First-principles data

Compound & Space group & Functional & Band gap energy E$_g$ at room temperature (r2SCAN) [eV] & experimental value \\
\hline
BiO2 & C2/c & r²SCAN & 1.13 & band gap = 2.0 eV (powder) \\
cubic Ga$_7$AlP$_8$ & F$\bar{4}$3m, no. 216 & r²SCAN & 1.73 & - \\